Measurements on LaCuOS (P4/nmm) find a band gap of 3.1 eV. Calculations on LaCuOS (lanthanum copper oxysulfide) [P4/nmm] with BEEF-vdW yield a theoretical minimum vertical gap between the valence and conduction bands of 1.76 eV. Calculations on CdPbSe4Sn2 [Pmmm] with mBEEF yield a volume of 26.8 A^3/atom. With PBEsol, we obtain for ordered Sn0.125Si0.875 [Amm2] a lowest optical-branch frequency at the BZ center (negative for an imaginary mode) of 56.64 cm^-1, a lattice thermal conductivity (κxx + κyy + κzz)/3 at 300 K of 37.23 W/mK and a lattice thermal conductivity (κxx + κyy + κzz)/3 at 300 K with one isotope per element of 40.52 W/mK. With r2SCAN, we obtain for an AuNi2Y2(001) slab [Cmmm] (outermost layer half a plane of Y, subsurface Ni2Au) a directionally averaged tensile surface stress of 1.5 N/m. Calculations on F6NbZn [Pmn21] with r2SCAN yield a volume of 11.9 A^3/atom. Calculations on Nb2N (diniobium nitride) [Pnnm] with r2SCAN (remark: metallic, and in good metals electrons carry most of the heat) yield an electronic heat conductivity λe at 300 K by the Wiedemann–Franz–Lorenz law of 34 W/mK, a bulk/shear modulus ratio of 2.01, a compressional wave velocity of 7.31 km s⁻¹, a transverse wave speed cT of 4.00 km s⁻¹, a vm of 4.46 km s⁻¹, a Debye temperature of 558 K and a glass limit of κ_lat of 1.5 W/mK. Calculations on NiCr2O4 (nickel chromite) [Ima2] with r2SCAN+U yield an electron DOS effective mass of 12 m_e, a 300 K effective density of conduction-band states NC of 1e+21 per cm³, a separation between the lowest conduction band and the next one of the same spin of 0.00 eV, a hole eff. mass of 3.0 m_e, a m*_DOS,h of 4.9 m_e and an effective density of states in the valence band at 300 K of 2.7e+20 per cm³. With r2SCAN, we obtain for FeGa2La8 [C2/m] a ⟨V_Bader⟩(La) of 29.5 Å3, a ⟨V_Bader⟩(Fe) of 29.1 Å3 and a ⟨V_Bader⟩(Ga) of 33.2 Å3.